{"compound": "Li₂CuSb", "space_group": "P6₃/mmc", "method": "PET-OMAD-S (machine-learned potential)", "mean atomic volume [A^3/atom]": 17.7}
{"compound": "Ni3SbH", "space_group": "Pm-3m", "method": "DFT (r2SCAN)", "mean atomic volume [A^3/atom]": 10.5}
{"compound": "LaRu3Ga2", "space_group": "P6/mmm", "system": "no spin", "method": "DFT (r2SCAN)", "mean atomic volume [A^3/atom]": 17.5}
{"compound": "Li₂ZnO₂", "space_group": "P-42m", "method": "r2SCANh", "mean atomic volume [A^3/atom]": 10.1}
{"compound": "HfTi2C3", "space_group": "P-3m1", "method": "DFT (r2SCAN)", "mean atomic volume [A^3/atom]": 10.9}
{"compound": "CaCd₂Sb₂", "space_group": "P-3m1", "experiment": "volume 28.44 Å³/atom (diffraction)", "method": "hybrid DFT (HSE06)", "mean atomic volume [A^3/atom]": 29.1}
{"compound": "BaPbBr₃Cl", "space_group": "P2₁/m", "method": "DFT (r2SCAN)", "mean atomic volume [A^3/atom]": 31.1}
{"compound": "TaW", "space_group": "P4/nmm", "system": "4:4 superlattice", "method": "DFT (LDA)", "mean atomic volume [A^3/atom]": 16.2}